Calculated properties

Compound & Space group & Method & Result & measured \\
\hline
trigonal AgAsO$_6$Se & P312, trigonal & DFT (r2SCAN) & rigidity modulus 36.8 GPa; E-modulus 98.4 GPa; negative ratio of transverse to axial strain 0.34; crystal density 5.50 g/cm³; bulk modulus of elasticity 79.6 GPa; universal anisotropic index 5.3 & - \\
Sr2Mg3Ga2 & C2/m & DFT (r2SCAN) & rigidity modulus 21.9 GPa; E-modulus 53.9 GPa; negative ratio of transverse to axial strain 0.23; crystal density 3.36 g/cm³; bulk modulus of elasticity 32.6 GPa; universal anisotropic index 1.2 & - \\
TaAu4 & I4/mmm & DFT (r2SCAN) & rigidity modulus 35.5 GPa; E-modulus 99.4 GPa; negative ratio of transverse to axial strain 0.40; crystal density 18.4 g/cm³; bulk modulus of elasticity 169 GPa; universal anisotropic index 0.51 & - \\
Ca2FePdO6 & P21/c & r2SCAN+U & rigidity modulus 59 GPa & - \\
monoclinic lutetium monosilicate & P2$_1$/c, monoclinic & DFT (r2SCAN) & rigidity modulus 57 GPa; E-modulus 148 GPa & Lu2SiO5 (C2/c): shear modulus = 71 GPa (polycrystal, 295 K, impulse excitation), Young's modulus = 176 GPa (polycrystal, 295 K, impulse excitation) \\
AlMnYS₄ & Imma & DFT (r2SCAN) & rigidity modulus 34.8 GPa; E-modulus 91.1 GPa; negative ratio of transverse to axial strain 0.31; crystal density 3.32 g/cm³; bulk modulus of elasticity 79.5 GPa; universal anisotropic index 0.18 & - \\
tetragonal Ba$_5$OSb$_2$Se & P4/mmm, tetragonal & r2SCAN+rVV10 & rigidity modulus 22.3 GPa; E-modulus 56.1 GPa; negative ratio of transverse to axial strain 0.26; crystal density 5.15 g/cm³; bulk modulus of elasticity 38.3 GPa; universal anisotropic index 0.17 & - \\
orthorhombic As$_3$Ga$_3$In$_2$S$_3$ & Pmm2, orthorhombic & r2SCAN+rVV10 & rigidity modulus 22.7 GPa; E-modulus 58.4 GPa; negative ratio of transverse to axial strain 0.29; crystal density 4.69 g/cm³; bulk modulus of elasticity 45.3 GPa; universal anisotropic index 2.2 & - \\
La2CrO6 & C2/c & DFT (r2SCAN) & rigidity modulus 37.3 GPa; E-modulus 100 GPa; negative ratio of transverse to axial strain 0.35; crystal density 5.51 g/cm³; bulk modulus of elasticity 108 GPa; universal anisotropic index 0.94 & - \\
Hf6MoAl & I4/mmm & DFT (r2SCAN) & rigidity modulus 58.4 GPa; E-modulus 151 GPa; negative ratio of transverse to axial strain 0.29; crystal density 12.2 g/cm³; bulk modulus of elasticity 122 GPa; universal anisotropic index 0.75 & - \\
tetragonal Ba$_5$Ge$_2$Sn & I4/mcm, tetragonal & DFT (r2SCAN) & rigidity modulus 16.3 GPa; E-modulus 40.4 GPa; negative ratio of transverse to axial strain 0.24; crystal density 4.91 g/cm³; bulk modulus of elasticity 25.4 GPa; universal anisotropic index 0.23 & - \\
orthorhombic CuInZr & Cmcm, orthorhombic & DFT (r2SCAN) & rigidity modulus 51.3 GPa; E-modulus 134 GPa; negative ratio of transverse to axial strain 0.31; crystal density 8.18 g/cm³; bulk modulus of elasticity 116 GPa; universal anisotropic index 0.58 & - \\
tetragonal Ba$_4$NTe$_2$ & I4/mmm, tetragonal & r2SCAN+rVV10 & rigidity modulus 12.6 GPa; E-modulus 33.7 GPa; negative ratio of transverse to axial strain 0.34; crystal density 5.34 g/cm³; bulk modulus of elasticity 34.7 GPa; universal anisotropic index 2.9 & - \\
tetragonal Co$_2$Ga$_2$La & I4/mmm, tetragonal & DFT (r2SCAN) & rigidity modulus 43.1 GPa; E-modulus 110 GPa; negative ratio of transverse to axial strain 0.28; crystal density 7.39 g/cm³; bulk modulus of elasticity 81.6 GPa; universal anisotropic index 0.24 & - \\
Hf3PtCu2 & P-3m1 & DFT (r2SCAN) & rigidity modulus 33.3 GPa; E-modulus 93.1 GPa; negative ratio of transverse to axial strain 0.40; crystal density 13.7 g/cm³; bulk modulus of elasticity 147 GPa; universal anisotropic index 1.8 & - \\
tetragonal tantalum orthoborate & I4$_1$/a, tetragonal & DFT (r2SCAN) & rigidity modulus 160 GPa; E-modulus 412 GPa & - \\
hexagonal LaPd$_5$ & P6/mmm, hexagonal & DFT (r2SCAN) & rigidity modulus 47 GPa; E-modulus 126 GPa & - \\
ZnFe7O12 & P-1 & r2SCAN+U & rigidity modulus 82 GPa; E-modulus 218 GPa & - \\
SrLaPt2As2 & P-3m1 & DFT (r2SCAN) & rigidity modulus 40.1 GPa; E-modulus 105 GPa; negative ratio of transverse to axial strain 0.31; crystal density 9.17 g/cm³; bulk modulus of elasticity 86.8 GPa; universal anisotropic index 0.47 & - \\
Mg3Ir3Zn2B & P-62m & DFT (r2SCAN) & rigidity modulus 85.6 GPa; E-modulus 218 GPa; negative ratio of transverse to axial strain 0.27; crystal density 10.7 g/cm³; bulk modulus of elasticity 158 GPa; universal anisotropic index 0.10 & - \\
Sc2ZrFeCu2Al3 & Amm2 & DFT (r2SCAN) & rigidity modulus 49.8 GPa; E-modulus 129 GPa; negative ratio of transverse to axial strain 0.30; crystal density 4.95 g/cm³; bulk modulus of elasticity 107 GPa; universal anisotropic index 0.42 & - \\
Sb16S3 & R-3m & r2SCAN+rVV10 & rigidity modulus 25.7 GPa; E-modulus 63.6 GPa; negative ratio of transverse to axial strain 0.24; crystal density 6.18 g/cm³; bulk modulus of elasticity 34.8 GPa; universal anisotropic index 2.5 & - \\
orthorhombic Fe$_4$OTe$_5$ & Pmc2$_1$, orthorhombic & DFT (r2SCAN) & rigidity modulus 9 GPa; E-modulus 24 GPa & - \\
SrNbO3 & I4/mcm & DFT (r2SCAN) & rigidity modulus 83 GPa & - \\